InAs (P4/nmm) by vdW-DF-cx → mean atomic volume 23 A^3/atom; vs experimental value: InAs (F-43m): volume 27.79 Å³/atom (diffraction)
NaSc2I6 (P-31c) by r2SCAN+rVV10 → mean atomic volume 37 A^3/atom
La6GeS4 (Cmcm) by r2SCAN+rVV10 → mean atomic volume 27 A^3/atom
Al6AsP2Sb3 (C2/m) by r2SCAN meta-GGA → mean atomic volume 20 A^3/atom
Cs2TiI5 (I4mm) by r2SCAN+U+rVV10 → mean atomic volume 48 A^3/atom
ZrMnZn3Hg (R3m) by PET-OMat-S (machine-learned potential) → mean atomic volume 17 A^3/atom
Ca2PdAu3Ga4 (P-4m2) by r2SCAN meta-GGA → mean atomic volume 20 A^3/atom
CsRb2NbSe3Te (Cm) by DFT (PBEsol) → mean atomic volume 38 A^3/atom
Cu2ZnSiTe4 (I-4) by r2SCAN+rVV10 → mean atomic volume 26 A^3/atom
LaFeCo2 (C2/m) by HSE06 hybrid DFT (remark: doubtful) → mean atomic volume 20 A^3/atom
Cu4Ta3NbO12 (C2) by DFT (PBEsol) → mean atomic volume 14 A^3/atom
Rh4GaGe3 (R3) by r2SCAN meta-GGA → mean atomic volume 14 A^3/atom
Pt2CuGa (P4/mmm) by r2SCAN meta-GGA → mean atomic volume 14 A^3/atom
LuV0.125Ni0.875O3 (Pnma), random alloy by r2SCAN+U → mean atomic volume 10 A^3/atom
K3Cu2PdBr9 (P-3m1) by r2SCAN+U+rVV10 → mean atomic volume 27 A^3/atom
LaPd6Sn (P4/mmm) by r2SCAN meta-GGA → mean atomic volume 17 A^3/atom
SrCd3O4 (R-3m) by HSE06 hybrid DFT → mean atomic volume 14 A^3/atom
AgInSnS4 (Imma) by r2SCAN+rVV10 → mean atomic volume 22 A^3/atom
Ti3Co3NiPtAl2 (Cm), -1.2% strain applied along the [010] axis by MACE-MPA-0 (machine-learned potential) → mean atomic volume 13 A^3/atom
Cd2Ge2PAs3 (C2) by r2SCAN meta-GGA → mean atomic volume 25 A^3/atom
BaSr2SiO (P4/mmm) by r2SCAN+rVV10 → mean atomic volume 27 A^3/atom
Zr2Rh2BiSb (P-4m2) by vdW-DF3-opt1 → mean atomic volume 21 A^3/atom
YCl3 (C2/m) by r2SCAN+D3 → mean atomic volume 30 A^3/atom; vs experimental value: volume 31.05 Å³/atom (diffraction)
CaIrAl (Pbcm) by r2SCAN meta-GGA → mean atomic volume 20 A^3/atom
La2STeH2 (P-3m1), +1% uniaxial strain along [1-100] by DFT (PBEsol) → mean atomic volume 20 A^3/atom
GaTaW8Se3S15 (P-3m1) by r2SCAN+rVV10 → mean atomic volume 19 A^3/atom
CuScSnSeS2 (Cmcm) by r2SCAN meta-GGA → mean atomic volume 21 A^3/atom
CsFe2O4 (P6_322) by r2SCAN+U → mean atomic volume 18 A^3/atom
cubic CaF2, -1.5% strain applied along the [110] axis by r2SCAN meta-GGA → mean atomic volume 13 A^3/atom; vs experimental value: unstrained CaF2 (Fm-3m): volume 13.59 Å³/atom (diffraction)
IrAu4Zn5 (P4/mmm) by r2SCAN meta-GGA → mean atomic volume 15 A^3/atom
Re3S4Cl (P2_1/c) by r2SCAN meta-GGA → mean atomic volume 23 A^3/atom
Ti3Cr2 (R-3m) by HSE06 hybrid DFT → mean atomic volume 14 A^3/atom